First-principles data

When unstrained CdTe (F-43m) is measured, the volume is 34.01 Å³/atom (diffraction). At the PBEsol level, cubic CdTe (-1% biaxial strain in the (110) plane) shows a mean atomic volume of 34.0 Å^3/atom. At the r²SCAN+U level, Fr9Mn2O2F9 (space group Imm2) shows a crystallographic density Dx of 7.31 g cm⁻³ and a decomposition energy ΔEd (compound minus competing phases) of 104 meV per atom. In the lab, unstrained PdTe2 (P-3m1) shows a resistivity of 23 μΩ cm (single crystal, 295 K, electrical transport) and an electron–phonon coupling constant of 0.59 (polycrystal, by McMillan's formula, McMillan formula with mu* = 0.13). In the lab, unstrained PdTe2 (hexagonal layered P-3m1) shows a resistivity of 24 μΩ cm (single crystal, in the basal plane, 300 K, four-probe electrical resistivity). At the PBEsol level, PdTe2 (space group P-3m1) (-2.4% biaxial strain in the (0001) plane) shows a lowest optical phonon frequency at Γ (imaginary shown as negative) of 86.71 cm^-1, a phonon-limited in-plane resistivity ρab at 300 K of 16.80 micro-ohm cm, a ρph(300 K) along c of 18.94 micro-ohm cm, a total EPC strength λ of 0.527 and a mean free path of electrons at 300 K of 8.022 nm. According to LDA, LiPdIn2 (space group Fm-3m) (remark: without LO-TO splitting) has a highest-frequency Γ mode without LO–TO splitting of 320 cm^-1. According to rev-vdW-DF2, CF7Cl (space group Cm) has a crystallographic density Dx of 2.17 g cm⁻³ and a decomposition energy ΔEd (compound minus competing phases) of 21 meV per atom. At the r²SCAN+rVV10 level, TiOBr2 (space group Imm2) shows a total magnetic moment per atom of 0.00 Bohr magnetons per atom. At the r²SCAN+U+rVV10 fit to orders, Monte Carlo level, MnFe2O2F4 (space group P42/mnm) (transition: Néel) shows a T_N (fit to magnetic configurations) of 360 K. At the HSE06 level, CsIF4 (space group I4/mcm) shows a mean atomic volume of 24.9 Å^3/atom. Experimentally, ZnLiN (F-43m) has a volume of 9.67 Å³/atom (diffraction). According to LDA, Nowotny–Juza ZnLiN has a mean atomic volume of 9.2 Å^3/atom. According to r2SCAN, BiSnCs2As (space group C2/m) has a crystallographic density Dx of 4.90 g cm⁻³, a decomposition energy ΔEd (compound minus competing phases) of 4 meV per atom and an E_coh of 2.47 eV/atom. At the PBE level, ordered HgS0.5Se0.5 (space group P6_3mc) shows a shear modulus (VRH average) of 14.00 GPa, an E_VRH of 38.12 GPa, an elastic stiffness constant C11 of 65.23 GPa, an elastic stiffness constant C12 of 38.96 GPa, an elastic stiffness constant C13 of 31.44 GPa and an elastic stiffness constant C33 of 77.26 GPa. At the HSE06+D3 level, Ga2SbSeBr (space group Cmc2_1) shows a mean atomic volume of 27.6 Å^3/atom. According to HSE06, LaKO2 (space group R-3m) has a theoretical band gap of 5.23 eV. According to PBEsol, SnIr (space group P6_3/mmc) (on the lattice of AuSn) has a total magnetic moment per atom of 0.01 Bohr magnetons per atom. At the r²SCAN+rVV10 level, CdCs2I4 (space group C222_1) shows a formation energy from the elements of -1.33 eV/atom. At the r2SCAN level, BaHfB2O6 (space group R-3) shows a theoretical band gap of 5.41 eV. According to HSE (33% exact exchange) with PBEsol spin-orbit shift, Zn-doped (10^19.7 cm⁻³) GaSb alloyed with 20% GaAs and grown at 700 °C with an anion share of 0.42 has an acceptor energy level of 0.0132 eV. According to PET-OMAD-S (machine-learned potential), Pb3Ag (space group Pm-3m) has a shear modulus (VRH average) of 7.81 GPa, an E_VRH of 22.21 GPa, a frequency of the highest optical mode at Γ in the computed cell of 76.67 cm^-1, a Poisson's ratio (Voigt–Reuss–Hill average) of 0.421, a speed of sound (longitudinal, polycrystalline) of 2.253 km/s and a transverse acoustic velocity vT in polycrystalline form of 0.831 km/s. According to r2SCAN, Al5Be4B11O28 (space group P1) has a r2SCAN-calculated ε_inf of 2.73. At the PBEsol level, Li2NaSb (space group Fm-3m) shows a reciprocal of the direction-averaged inverse hole effective mass of 0.237 m₀. According to PBE, AlNaHg2As2 (space group Ibam) has a lowest optical phonon frequency at Γ (imaginary shown as negative) of -80.60 cm^-1. At the PBEsol level, TaMoCN (space group P3m1) shows a resistivity–mean free path product in the basal plane of 13.70 10⁻¹⁶ Ω m² and a ρλ figure of merit for c-axis transport of 14.22 10⁻¹⁶ Ω m². According to r2SCAN, Al2NiFe (space group Fm-3m) has a crystallographic density Dx of 5.91 g cm⁻³, an E_coh of 4.57 eV/atom and a DOS at the Fermi level of 0.307 per eV per atom. According to r2SCAN, BeSiAsP (space group I212121) has a crystallographic density Dx of 3.34 g cm⁻³, a decomposition energy ΔEd (compound minus competing phases) of 8 meV per atom and an E_coh of 4.05 eV/atom.